First-principles data

KMo₃Te₃ in P6₃/m, hexagonal by r²SCAN+rVV10 -> energy of formation -0.57 eV per atom
BaCaPd₂Zn₂ in P-3m1, trigonal by r2SCAN -> nearest neighbours (Pd–Zn) 2.56 Å, nearest neighbours (Ca–Zn) 3.09 Å, nearest neighbours (Ba–Pd) 3.51 Å
RuPt₂AgIr₄ in R-3m, rhombohedral by r2SCAN -> density 18.67 g/cm³, mean distance to the nearest neighbour 2.669 Å, lattice constant a 4.407 Å, lattice constant c 21.70 Å, mean distance from the Ir site to its 8 nearest neighbours 2.704 Å
Mg₂ZnGeO₄ in C2/m, monoclinic by PBEsol -> mean electron mass 0.74 electron masses
Sr2BiFeO6 in P21/c by r²SCAN+U -> electrons per atom (filled shells, O 2p) 5.2, band centre from the valence band top (filled shells, O 2p) -2.35 eV
PbSnO3 in Fd-3m by r2SCAN -> theoretical band gap with spin-orbit coupling 0.00 eV [experiment: band gap = 2.8 eV (powder, UV-vis diffuse reflectance)]
MgHf₂O₅ in Cmcm, orthorhombic by r2SCAN -> electrons per atom (filled shells, Hf 5d) 1.7, band centre from the valence band top (filled shells, Hf 5d) -2.92 eV, electrons per atom (filled shells, O 2p) 5.1, band centre from the valence band top (filled shells, O 2p) -1.92 eV
ZnPSeS₂ in C2/m, monoclinic, conduction electrons by r²SCAN with spin–orbit coupling -> Seebeck coefficient at 900 K (doping 1e+18 per cm³) -596 μV/K, Seebeck coefficient at 900 K (doping 1e+19 per cm³) -403 μV/K, Seebeck coefficient at 900 K (doping 1e+20 per cm³) -243 μV/K, Seebeck coefficient at 900 K (doping 1e+21 per cm³) -138 μV/K